Calculations on TiAl3-type TaGa3 with PET-OMAD-S (machine-learned potential) yield a S_298.15 of 144.48 J/(mol K).

Calculations on Li2MgZnAs2 [P-4m2] with PBEsol yield a direction-averaged CLTE at room temperature of 16.06 10⁻⁶/K, a mean Gruneisen parameter ⟨γ⟩ (300 K) of 1.269, a C_p at room temperature of 137.34 J/(mol K) and a S_298.15 of 170.34 J/(mol K).

With PBEsol, we obtain for Ga3AlP4 [P-4m2] a lowest zone-center optical phonon frequency (negative if imaginary) of 84.57 cm⁻¹, a direction-averaged CLTE at room temperature of 4.486 10⁻⁶/K, a mean Gruneisen parameter ⟨γ⟩ (300 K) of 0.647, a C_p at room temperature of 172.64 J/(mol K) and a S_298.15 of 199.92 J/(mol K).

With PBEsol, we obtain for niobium iron antimonide half-Heusler (NbFeSb) a direction-averaged CLTE at room temperature of 6.549 10⁻⁶/K, a mean Gruneisen parameter ⟨γ⟩ (300 K) of 1.624, a C_p at room temperature of 69.12 J/(mol K) and a S_298.15 of 83.19 J/(mol K). As measured, it has a linear thermal expansion coefficient of 9 10⁻⁶/K (polycrystal, 99% dense, 300 to 1073 K, push-rod dilatometer).